DFT results

r2SCAN shifted to the HSE06 gap gives Sr$_{2}$ScPuO$_{6}$ (space group P2$_{1}$/c, no. 14) a long-wavelength limit of the optical refractive index n$_{∞}$ of 2.03, a high-frequency dielectric constant of 4.13, a refractive index at 589 nm of 2.09, a long-wavelength birefringence of 0.018, a birefringence at 589 nm of 0.021 and a V$_{d}$ of 24.
r2SCAN+rVV10 shifted to the HSE06 gap gives K$_{2}$U$_{2}$PuSe$_{6}$ (space group C2/m, no. 12) a long-wavelength limit of the optical refractive index n$_{∞}$ of 3.27, a high-frequency dielectric constant of 10.7, a refractive index at 589 nm of 2.29, a long-wavelength birefringence of 2.052, a birefringence at 589 nm of 0.399 and a direct absorption onset at α = 1 μm⁻¹ of 0.61 eV.
r2SCAN+rVV10 shifted to the HSE06 gap predicts that C$_{5}$H$_{5}$Br$_{3}$GaN (space group P2$_{1}$/c, no. 14) has a long-wavelength limit of the optical refractive index n$_{∞}$ of 1.75, a high-frequency dielectric constant of 3.08, a refractive index at 589 nm of 1.79, a long-wavelength birefringence of 0.169, a birefringence at 589 nm of 0.185 and a V$_{d}$ of 30.
r2SCAN shifted to the HSE06 gap gives Gd(CO$_{3}$)F (space group P-62m, no. 189) a long-wavelength limit of the optical refractive index n$_{∞}$ of 1.70, a high-frequency dielectric constant of 2.88, a refractive index at 589 nm of 1.71, a long-wavelength birefringence of 0.074, a birefringence at 589 nm of 0.077 and a V$_{d}$ of 82.
r2SCAN+rVV10 shifted to the HSE06 gap gives C$_{5}$H$_{6}$ClN$_{3}$O$_{2}$ (space group P-1, no. 2) a long-wavelength limit of the optical refractive index n$_{∞}$ of 1.82, a high-frequency dielectric constant of 3.31, a refractive index at 589 nm of 1.90, a long-wavelength birefringence of 0.481, a birefringence at 589 nm of 0.622 and a V$_{d}$ of 11.
r2SCAN+rVV10 shifted to the HSE06 gap gives BiAuS$_{2}$ (space group Cm, no. 8) a long-wavelength limit of the optical refractive index n$_{∞}$ of 3.33, a high-frequency dielectric constant of 11.1, a refractive index at 589 nm of 4.24, a long-wavelength birefringence of 0.467, a birefringence at 589 nm of 0.892 and a direct absorption onset at α = 1 μm⁻¹ of 1.75 eV.
r2SCAN+rVV10 shifted to the HSE06 gap predicts that WMoTe$_{2}$Se$_{2}$ (space group P3m1, no. 156) has a long-wavelength limit of the optical refractive index n$_{∞}$ of 3.78, a high-frequency dielectric constant of 14.3, a refractive index at 589 nm of 4.56, a long-wavelength birefringence of 0.787, a birefringence at 589 nm of 1.135 and a direct absorption onset at α = 1 μm⁻¹ of 1.49 eV.
r2SCAN+U shifted to the HSE06 gap gives MnSc$_{2}$VO$_{6}$ (space group P1, no. 1) a long-wavelength limit of the optical refractive index n$_{∞}$ of 2.22, a high-frequency dielectric constant of 4.93, a refractive index at 589 nm of 2.38, a long-wavelength birefringence of 0.198, a birefringence at 589 nm of 0.321 and a direct absorption onset at α = 1 μm⁻¹ of 2.56 eV.
r2SCAN shifted to the HSE06 gap gives TlTaWO6 (space group Ima2) a long-wavelength limit of the optical refractive index n$_{∞}$ of 2.15, a high-frequency dielectric constant of 4.64, a refractive index at 589 nm of 2.23, a long-wavelength birefringence of 0.071, a birefringence at 589 nm of 0.086 and a V$_{d}$ of 21.
r2SCAN+rVV10 shifted to the HSE06 gap predicts that Cs$_{2}$Pr$_{2}$PaS$_{6}$ (space group C2/m, no. 12) has a long-wavelength limit of the optical refractive index n$_{∞}$ of 2.11, a high-frequency dielectric constant of 4.46, a refractive index at 589 nm of 2.28, a long-wavelength birefringence of 0.173, a birefringence at 589 nm of 0.509 and a direct absorption onset at α = 1 μm⁻¹ of 1.89 eV.
r2SCAN+rVV10 shifted to the HSE06 gap gives Rb$_{3}$La$_{2}$AcSe$_{6}$ (space group C2/m, no. 12) a long-wavelength limit of the optical refractive index n$_{∞}$ of 2.20, a high-frequency dielectric constant of 4.84, a refractive index at 589 nm of 2.33, a long-wavelength birefringence of 0.110, a birefringence at 589 nm of 0.144 and a V$_{d}$ of 12.
r2SCAN+rVV10 shifted to the HSE06 gap gives C$_{6}$H$_{4}$CuN$_{4}$O$_{2}$ (space group P2$_{1}$2$_{1}$2$_{1}$, no. 19) a long-wavelength limit of the optical refractive index n$_{∞}$ of 1.83, a high-frequency dielectric constant of 3.35, a refractive index at 589 nm of 1.90, a long-wavelength birefringence of 0.470, a birefringence at 589 nm of 0.529 and a V$_{d}$ of 13.
r2SCAN shifted to the HSE06 gap predicts that Y2MgPtO6 (space group P21/c) has a long-wavelength limit of the optical refractive index n$_{∞}$ of 2.12, a high-frequency dielectric constant of 4.50, a refractive index at 589 nm of 2.17, a long-wavelength birefringence of 0.046, a birefringence at 589 nm of 0.050 and a V$_{d}$ of 30.
r2SCAN shifted to the HSE06 gap predicts that Cs$_{2}$Pb$_{2}$Ti$_{2}$O$_{7}$ (space group P-3m1, no. 164) has a long-wavelength limit of the optical refractive index n$_{∞}$ of 1.92, a high-frequency dielectric constant of 3.67, a refractive index at 589 nm of 1.97, a long-wavelength birefringence of 0.084, a birefringence at 589 nm of 0.099 and a V$_{d}$ of 24.
r2SCAN shifted to the HSE06 gap predicts that delafossite copper aluminum oxide (space group R-3m, no. 166) has a long-wavelength limit of the optical refractive index n$_{∞}$ of 2.14, a high-frequency dielectric constant of 4.59, a refractive index at 589 nm of 2.24, a long-wavelength birefringence of 0.281, a birefringence at 589 nm of 0.367 and a V$_{d}$ of 15. Measurements on it find an electronic permittivity of 5.1 (single crystal, in the basal plane, fit to refractive-index dispersion from interference fringes).
r2SCAN shifted to the HSE06 gap predicts that Pb$_{2}$CuNpO$_{6}$ (space group C2/m, no. 12) has a long-wavelength limit of the optical refractive index n$_{∞}$ of 2.39, a high-frequency dielectric constant of 5.70, a refractive index at 589 nm of 2.50, a long-wavelength birefringence of 0.039, a birefringence at 589 nm of 0.078 and a V$_{d}$ of 16.
r2SCAN+U+rVV10 shifted to the HSE06 gap predicts that MnC2O4·3H2O (space group Pcca) has a long-wavelength limit of the optical refractive index n$_{∞}$ of 1.54, a high-frequency dielectric constant of 2.36, a refractive index at 589 nm of 1.55, a long-wavelength birefringence of 0.104, a birefringence at 589 nm of 0.114 and a V$_{d}$ of 49.
r2SCAN shifted to the HSE06 gap gives Zr2NiPdSn2 (space group Pm) a long-wavelength limit of the optical refractive index n$_{∞}$ of 4.39, a high-frequency dielectric constant of 19.3, a refractive index at 589 nm of 4.65, a long-wavelength birefringence of 0.032, a birefringence at 589 nm of 0.223 and a direct absorption onset at α = 1 μm⁻¹ of 1.12 eV.
r2SCAN+U shifted to the HSE06 gap gives Mg$_{4}$Co$_{5}$Te$_{3}$O$_{18}$ (space group C2/c, no. 15) a long-wavelength limit of the optical refractive index n$_{∞}$ of 1.89, a high-frequency dielectric constant of 3.59, a refractive index at 589 nm of 1.93, a long-wavelength birefringence of 0.035, a birefringence at 589 nm of 0.038 and a V$_{d}$ of 31.
r2SCAN+U shifted to the HSE06 gap predicts that LiCrGe$_{2}$O$_{6}$ (space group C2/c, no. 15) has a long-wavelength limit of the optical refractive index n$_{∞}$ of 1.82, a high-frequency dielectric constant of 3.31, a refractive index at 589 nm of 1.85, a long-wavelength birefringence of 0.025, a birefringence at 589 nm of 0.027 and a V$_{d}$ of 42.
r2SCAN+rVV10 shifted to the HSE06 gap gives K$_{4}$CuP$_{2}$S$_{8}$ (space group P-1, no. 2) a long-wavelength limit of the optical refractive index n$_{∞}$ of 2.04, a high-frequency dielectric constant of 4.18, a refractive index at 589 nm of 2.03, a long-wavelength birefringence of 0.177, a birefringence at 589 nm of 0.402 and a direct absorption onset at α = 1 μm⁻¹ of 1.96 eV.
r2SCAN+rVV10 shifted to the HSE06 gap gives Na$_{2}$TlBiBr$_{6}$ (space group R3, no. 146) a long-wavelength limit of the optical refractive index n$_{∞}$ of 2.03, a high-frequency dielectric constant of 4.13, a refractive index at 589 nm of 2.13, a long-wavelength birefringence of 0.007, a birefringence at 589 nm of 0.007 and a V$_{d}$ of 14.
r2SCAN+rVV10 shifted to the HSE06 gap gives C$_{2}$H$_{4}$CdN$_{8}$O$_{2}$ (space group P-1, no. 2) a long-wavelength limit of the optical refractive index n$_{∞}$ of 1.77, a high-frequency dielectric constant of 3.14, a refractive index at 589 nm of 1.80, a long-wavelength birefringence of 0.384, a birefringence at 589 nm of 0.417 and a V$_{d}$ of 34.
r2SCAN+rVV10 shifted to the HSE06 gap gives Cs3CeY2Se6 (space group C2/m) a long-wavelength limit of the optical refractive index n$_{∞}$ of 2.07, a high-frequency dielectric constant of 4.28, a refractive index at 589 nm of 2.13, a long-wavelength birefringence of 0.053, a birefringence at 589 nm of 0.063 and a V$_{d}$ of 25.
r2SCAN+rVV10 shifted to the HSE06 gap gives CeS2Cl2 (space group C2/m) a long-wavelength limit of the optical refractive index n$_{∞}$ of 2.30, a high-frequency dielectric constant of 5.29, a refractive index at 589 nm of 2.45, a long-wavelength birefringence of 0.259, a birefringence at 589 nm of 0.351 and a direct absorption onset at α = 1 μm⁻¹ of 1.74 eV.
r2SCAN shifted to the HSE06 gap gives KCuC$_{2}$ (space group P4$_{2}$/mmc, no. 131) a long-wavelength limit of the optical refractive index n$_{∞}$ of 1.91, a high-frequency dielectric constant of 3.64, a refractive index at 589 nm of 2.04, a long-wavelength birefringence of 0.328, a birefringence at 589 nm of 0.423 and a V$_{d}$ of 8.1.
r2SCAN shifted to the HSE06 gap predicts that DyCu3S3 (space group R-3) has a long-wavelength limit of the optical refractive index n$_{∞}$ of 2.83, a high-frequency dielectric constant of 7.99, a refractive index at 589 nm of 3.14, a long-wavelength birefringence of 0.131, a birefringence at 589 nm of 0.221 and a direct absorption onset at α = 1 μm⁻¹ of 2.69 eV.
r2SCAN shifted to the HSE06 gap gives CsBiO$_{2}$ (space group C2/c, no. 15) a long-wavelength limit of the optical refractive index n$_{∞}$ of 1.94, a high-frequency dielectric constant of 3.78, a refractive index at 589 nm of 2.01, a long-wavelength birefringence of 0.154, a birefringence at 589 nm of 0.180 and a V$_{d}$ of 20.
r2SCAN+rVV10 shifted to the HSE06 gap gives ordered Mg$_{0.2}$Zn$_{0.8}$Te (space group P3m1, no. 156) a long-wavelength limit of the optical refractive index n$_{∞}$ of 2.62, a high-frequency dielectric constant of 6.87, a refractive index at 589 nm of 2.86, a long-wavelength birefringence of 0.009, a birefringence at 589 nm of 0.005 and a direct absorption onset at α = 1 μm⁻¹ of 2.43 eV.
r2SCAN shifted to the HSE06 gap gives Na$_{3}$LiRu$_{2}$O$_{6}$ (space group C2/m, no. 12) a long-wavelength limit of the optical refractive index n$_{∞}$ of 2.36, a high-frequency dielectric constant of 5.57, a refractive index at 589 nm of 3.36, a long-wavelength birefringence of 0.645, a birefringence at 589 nm of 2.359 and a direct absorption onset at α = 1 μm⁻¹ of 2.16 eV.
r2SCAN+U shifted to the HSE06 gap gives CrBaKO4 (space group Pnma) a long-wavelength limit of the optical refractive index n$_{∞}$ of 1.86, a high-frequency dielectric constant of 3.47, a refractive index at 589 nm of 1.94, a long-wavelength birefringence of 0.018, a birefringence at 589 nm of 0.052 and a direct absorption onset at α = 1 μm⁻¹ of 2.34 eV.
r2SCAN shifted to the HSE06 gap + spin-orbit coupling predicts that NaAtBr$_{2}$ (space group R-3m, no. 166) has a long-wavelength limit of the optical refractive index n$_{∞}$ of 1.97, a high-frequency dielectric constant of 3.88, a refractive index at 589 nm of 2.10, a long-wavelength birefringence of 0.683, a birefringence at 589 nm of 0.857 and a direct absorption onset at α = 1 μm⁻¹ of 2.12 eV.